r2SCAN run on Cs2PaF7 (space group #15), (20-1) surface, top layer F, then F, from the bulk band edges finished: surface electron affinity = 4.0 eV
r2SCAN run on MoPt9Zn2 (space group #123) finished: average Bader volume of Mo = 12.0 Å3, average Bader volume of Pt = 16.4 Å3, average Bader volume of Zn = 9.9 Å3
HSE06 + spin-orbit coupling run on Cs2NaYCl6 (space group Fm-3m), electrons finished: Seebeck coefficient at 300 K and a carrier concentration of 1e+18 cm⁻³ = -646 μV K⁻¹, Seebeck coefficient at 300 K and a carrier concentration of 1e+19 cm⁻³ = -449 μV K⁻¹, Seebeck coefficient at 300 K and a carrier concentration of 1e+20 cm⁻³ = -259 μV K⁻¹, Seebeck coefficient at 300 K and a carrier concentration of 1e+21 cm⁻³ = -105 μV K⁻¹
r2SCAN run on Nd5Ga3 (space group I4/mcm) finished: shortest Ga–Ga distance = 2.59 Å, NN Nd–Ga separation = 3.16 Å
r2SCAN run on Y3ONS2 (space group #12) finished: per-axis rms displacement of Y atoms from equilibrium at 298 K = 0.070 Å, per-axis rms displacement of O atoms from equilibrium at 298 K = 0.076 Å, per-axis rms displacement of N atoms from equilibrium at 298 K = 0.077 Å, per-axis rms displacement of S atoms from equilibrium at 298 K = 0.085 Å
r²SCAN with hybrid band edges run on film of Be0.8Ta0.2O1.3 on GaN (remark: a learned potential made the glass) finished: valence band offset (VBO, barrier for holes) = 1.493 eV
r²SCAN + spin-orbit coupling run on rock-salt BaS (space group #225), free holes finished: Seebeck coefficient at 300 K and a carrier concentration of 1e+18 cm⁻³ = 624 μV K⁻¹, Seebeck coefficient at 300 K and a carrier concentration of 1e+19 cm⁻³ = 429 μV K⁻¹, Seebeck coefficient at 300 K and a carrier concentration of 1e+20 cm⁻³ = 251 μV K⁻¹, Seebeck coefficient at 300 K and a carrier concentration of 1e+21 cm⁻³ = 126 μV K⁻¹
r2SCAN run on melt-quenched amorphous Hf0.5Mg0.26Al0.24O0.65N0.65 (remark: a learned potential made the glass) finished: total dielectric constant (electronic + ionic) = 19.7
r²SCAN and HSE06 run on CaCr2Se4 (space group P2/m) finished: optical dielectric constant = 7.98, ionic permittivity = 4.97, index of refraction = 2.83, optical anisotropy Δn = 0.590, sub-gap reflectivity R = 0.228, electronic polarizability = 26.8 Å³ per formula unit
r²SCAN, against HSE06's band edges run on Hf3ZrO8 (space group P-1), interstitial Mg finished: depth of the defect's deepest level from the nearer band edge = 0.92 eV
HSE06 run on Pt3In (space group #139), +1.6% [110] uniaxial strain finished: theoretical band gap = 0.0 eV [expt.: unstrained Pt3In (Cu3Au type, Pm-3m): band gap 0 eV (a metal, no gap)]
r²SCAN+rVV10 shifted to the HSE06 gap run on TcBr3Cl (space group #9) finished: theoretical optical absorption onset relative to Eg = 0.05 eV, E_onset (direct absorption, α = 10/μm) = 2.66 eV, direct absorption coefficient at 589 nm = 0.00 per μm, maximum theoretical PV efficiency for a 0.5-micrometer-thick absorber (direct absorption only) = 13.5 %
r2SCAN run on AuF2 (space group #140) finished: hull distance = 82 meV atom⁻¹, E_coh = 2.68 eV/atom, mass per unit volume = 8.65 g/cm3, E_form (SOC) = -0.956 eV/atom
LDA run on NaCl-type NaBr, -1% [110] uniaxial strain finished: mean atomic volume = 25 Å^3/atom [expt.: unstrained NaBr (Fm-3m): volume 26.64 Å³/atom (diffraction)]
r²SCAN+rVV10 run on Bi5Sb3 (space group #8) finished: Bi 6s PDOS at EF (states/eV/Bi atom) = 0.006, Bi 6p PDOS at EF (states/eV/Bi atom) = 0.025, Sb 5s PDOS at EF (states/eV/Sb atom) = 0.004, Sb 5p PDOS at EF (states/eV/Sb atom) = 0.042
r²SCAN+rVV10 run on Fr2PtCl6 (space group #225) finished: CBM effective mass = 0.98 m0